Computed values

stannite-type Cu₂ZnSnS₄, neutral point defect V_{Zn}, simulation box of 32 atoms by PBE+D3 => calculated widest gap near the Fermi level 0.277 eV, calculated gap between filled and empty levels 0.000 eV
GaTeCl, point defect Sn_{Ga} in a sheet, sublattice concentration 1/12 by DFT-LDA => calculated widest gap near the Fermi level 1.065 eV, calculated gap between filled and empty levels 0.154 eV
W4Se5Te3 (P1) by HSE06@PBE => calculated widest gap near the Fermi level 1.333 eV, calculated gap between filled and empty levels 1.333 eV
MgSc₂S₄ (#141), point defect Al_{Sc}, sublattice concentration 1/8 by GGA-PBEsol => calculated widest gap near the Fermi level 1.496 eV, calculated gap between filled and empty levels 1.496 eV; vs measured: undoped MgSc2S4 (Fd-3m): band gap 3.0 eV (powder, 300 K, optical)
W3MoSe8 (P-6m2) by PBE+D3(BJ) => calculated widest gap near the Fermi level 0.798 eV, calculated gap between filled and empty levels 0.798 eV
CsCl-type CsI (Pm-3m), neutral I interstitial, 32-atom cell by HSE => calculated widest gap near the Fermi level 2.293 eV, calculated gap between filled and empty levels 1.020 eV, largest spin moment on one atom 0.316 μB; vs measured: undoped CsI (B2 (CsCl-type), Pm-3m): band gap 6.3 eV
ordered Ga₀.₅Al₀.₅As₀.₅Sb₀.₅ (#160), point defect Zn_{Al}, sublattice concentration 1/7 by mBJ => calculated widest gap near the Fermi level 1.029 eV, calculated gap between filled and empty levels 0.000 eV
ZnI2O6 (P3), neutral Li interstitial, 27-atom cell by PBE+D4 => calculated widest gap near the Fermi level 2.816 eV, calculated gap between filled and empty levels 0.000 eV; vs measured: undoped ZnI2O6 (P21): band gap 3.9 eV (powder, optical absorption edge)